Laboratory data

According to lab measurements, MnGa2Co (Fm-3m, Z = 4, 6 K, neutron powder diffraction) has a cell volume of 196.1 Å³. According to lab measurements, BaTiO3 (P4mm, Z = 1, diffraction) has a cell volume of 64.32 Å³. In the laboratory, Li3NdBi2 (P-3m1, Z = 1, 200 K, diffraction) shows a cell volume of 139.6 Å³. According to lab measurements, VC (NaCl type, Fm-3m, Z = 4) has a cell volume of 71.47 Å³. According to lab measurements, ScCr2AgH4O10 (P-1, 18 atoms per cell, diffraction) has a cell volume of 204.6 Å³. In the laboratory, Pd (fcc, Fm-3m, 4 atoms per cell, powder, 298 K, X-ray diffraction) shows a cell volume of 58.91 Å³. According to lab measurements, CaV3O7 (Pnma, 44 atoms per cell, 125 K, diffraction) has a cell volume of 570.7 Å³. According to lab measurements, CdTe (zincblende, F-43m, 8 atoms per cell) has a cell volume of 271 Å³. In the laboratory, C11H8N (P-1, Z = 2, 173 K, diffraction) shows a cell volume of 419.7 Å³. According to lab measurements, Ca3Al2Si3O12 (Ia-3d, 160 atoms per cell, 348 K, diffraction) has a cell volume of 1665 Å³. According to lab measurements, ErCoO3 (Pnma, Z = 4, diffraction) has a cell volume of 204 Å³. According to lab measurements, C4H5NO (P21, Z = 4, 100 K, diffraction) has a cell volume of 405.1 Å³. In the laboratory, PtTe2 (Cd(OH)2 type, P-3m1, 3 atoms per cell, 293 K, X-ray powder diffraction) shows a cell volume of 73.28 Å³. In the laboratory, YPb2 (Cmcm, 12 atoms per cell, diffraction) shows a cell volume of 333.3 Å³. In the laboratory, BiF3 (BiF3 type, Fm-3m, Z = 4) shows a cell volume of 200.2 Å³. In the laboratory, HfVF6 (Fm-3m, Z = 4, diffraction) shows a cell volume of 520.1 Å³.